At the r²SCAN with spin–orbit coupling level, cubic CoFeGeMn (F-43m) shows a spin magnetisation of 1.03 T. In experiments on CoFeGeMn (F-43m), the saturation moment per atom is 1.05 μB (polycrystal, 3 K, vibrating sample magnetometry). At the r²SCAN with spin–orbit coupling level, Cr5B2P (I4/mcm) shows a spin magnetisation of 0.59 T. According to r²SCAN with spin–orbit coupling, Fe2Zn11 (I-43m) has a spin magnetisation of 0.26 T. At the r²SCAN with spin–orbit coupling level, tetragonal GeMnPt5 (P4/mmm) shows a spin magnetisation of 0.46 T.